Q: What does HSE06+D3 give for tetragonal CHN (under 0.5 GPa pressure)?
A: The volumetric strain is -6.630 %.

Task: estimate the PBEsol result for a (100) slab of Si2C in I-4m2, #119 (8.1 Å thick film).
Answer: surface energy γ 1.56 J m⁻²

Q: What does r2SCAN give for Mg2GaSbN4 in Pmn21?
A: The max. phonon frequency is 762 cm^-1, the frequency of the uppermost LO branch as q → 0 is 762 cm^-1, the average phonon frequency ⟨ω⟩ is 411 cm^-1, the equivalent Debye temperature for the first phonon frequency moment is 789 K, the largest frequency gap in the phonon band structure is 66 cm^-1 and the E_ZPE is 76.5 meV atom⁻¹.

Task: estimate the HISS result for MoW6Al in C2/m, #12.
Answer: density of states within about 0.4 eV of the Fermi energy 0.369 states/eV per atom

Task: estimate the HSE06 result for ScRh2In in Fm-3m.
Answer: atomic volume 16.2 Å3/atom

Q: What does HSE06 + SOC give for ZrNiGe in Pnma?
A: The σ_a/τ (undoped, 300 K) is 17 ×10¹⁸ per Ω m s, the σ_a/τ (undoped, 600 K) is 19 ×10¹⁸ per Ω m s, the σ_a/τ (undoped, 900 K) is 23 ×10¹⁸ per Ω m s, the undoped electrical conductivity over relaxation time along the b axis at 300 K is 43 ×10¹⁸ per Ω m s, the undoped electrical conductivity over relaxation time along the b axis at 600 K is 46 ×10¹⁸ per Ω m s and the undoped electrical conductivity over relaxation time along the b axis at 900 K is 53 ×10¹⁸ per Ω m s.

Task: estimate the r2SCAN+rVV10 result for P63/mmc Ti2AlN(0001) on R-3m TlBiTe2(0001) (remark: this method failed a lab check: work of separation).
Answer: work of interfacial separation 2.41 J m⁻²

Task: estimate the r2SCAN result for V3Fe2 in P4/mmm.
Answer: unscreened plasma energy of the conduction electrons 4.34 eV, smallest principal Drude plasma energy ħω_p 3.33 eV, lowest plasmon energy ħω_pl 15.97 eV, fraction of incident sunlight absorbed by an opaque specimen 40 %, visible light transmission (VLT) through a 10 nm film 22 % and spectral width of the hyperbolic regime 0.00 eV

Task: estimate the r2SCAN result for NbCoIrZn in F-43m, #216.
Answer: maximum spin moment within an atomic sphere 1.59 μB

Task: estimate the r2SCAN+rVV10 result for NH4Br in P-43m, #215.
Answer: mean Bader charge on nitrogen atoms -1.16 e, mean Bader charge on hydrogen atoms 0.48 e and mean Bader charge on bromine atoms -0.75 e

In the lab, HfO2 (P21/c) shows a volume of 11.53 Å³/atom (diffraction).
Task: estimate the r2SCAN result for HfO2 in R-3, #148.
Answer: atomic volume 12.4 Å3/atom

Q: What does r2SCAN+rVV10 shifted to the HSE06 gap give for C6H8AgIN2 in P-1?
A: The refractive index at 589 nm for light polarized at 46° to a is 1.81, the n at 589 nm along the indicatrix axis 47° from the crystallographic c axis is 1.97 and the refractive index at 589 nm for light polarized at 45° to a is 2.00.

Task: estimate the HSE06 result for RaEu2F8 in C2/m, #12.
Answer: theoretical bandgap energy 5.23 eV

Q: What does r2SCAN+U+rVV10 give for RbAg2MnBr6 in P1?
A: The Br 4p orbital occupancy per atom is 5.5 and the barycentre of the filled part of the Br 4p band referenced to the Fermi energy is -2.33 eV.

Task: estimate the r2SCAN result for a dilute Zr impurity in stannite-type Cu2HgSnS4 (remark: it replaces Sn; with a chemical potential of -0.51 eV for the replaced atom).
Answer: E_sol relative to the pure solute element -3.52 eV

Q: What does r2SCAN give for CaP2S6 in C2/c, #15 (T = 300 K)?
A: The median mean free path (MFP) of heat-conducting phonons is 4.7 nm, the median v_g of heat-carrying phonons is 2.0 km s⁻¹ and the median heat-carrier lifetime is 2.6 ps.

Q: What does r2SCAN+rVV10 give for Ba6PS4 in Cmcm, #63 (remark: metallic, and in good metals electrons carry most of the heat)?
A: The B/G ratio is 1.87, the longitudinal wave velocity is 3.84 km s⁻¹, the transverse acoustic velocity is 2.15 km s⁻¹, the average sound velocity is 2.39 km s⁻¹, the Debye temperature T_D is 218 K and the minimum lattice thermal conductivity is 0.43 W/(m K).

Task: estimate the r2SCAN result for MoPd2Au in R3m, #160.
Answer: ratio of absorption cross-section to particle volume for a small sphere suspended in water at wavelengths of 400 to 700 nm 13 μm²/μm³ and ratio of absorption cross-section to particle volume for a small sphere suspended in water at wavelengths of 700 to 1350 nm 3.9 μm²/μm³

Task: estimate the AFQMC on cohesion (against r2SCAN) result for GeSiO4 in I-4, #82.
Answer: AFQMC correction to E_coh 0.05 eV per atom

Q: What does r2SCAN give for GeNb2O6 in C2/c, #15 (remark: has imaginary modes; without LO-TO splitting)?
A: The maximum zone-center phonon frequency (no LO-TO splitting) is 908 cm^-1.

Q: What does r2SCAN+rVV10 give for Sr2CaLaTe4 in P2/m?
A: The visible light transmission (VLT) through a 10 nm film is 89 %, the spectral width of the hyperbolic regime is 0.00 eV and the mean ε2 over 800–2500 nm (interband only, no Drude term) is 0.96.

Task: estimate the r2SCAN with HSE06 band edges result for O-site Cl (ClO) in Sn2O(SO4) in P-421c, #114 (8e site, x = 0.15, y = 0.32, z = 0.44, in the growth limit that most favours the defect).
Answer: E_f(q = +1, E_F = E_VBM) -0.46 eV, E_f(q = 0, E_F = E_VBM) 1.79 eV and E_f(q = -1, E_F = E_VBM) 3.09 eV

Task: estimate the r2SCAN+rVV10 result for a-ZrTiOx (Zr:Ti = 84:16) (remark: a learned potential made the glass).
Answer: density ρ 5.261 g cm⁻³, E 132.136 GPa, average cation coordination 6.425, mean bond length 2.106 angstrom and E_form -3.602 eV per atom

Task: estimate the r2SCAN result for YMnIr in Imma, #74.
Answer: smallest manganese–manganese separation d_min 2.57 angstrom, minimum manganese–iridium bond distance d_min 2.67 angstrom and minimum yttrium–iridium bond distance d_min 3.08 angstrom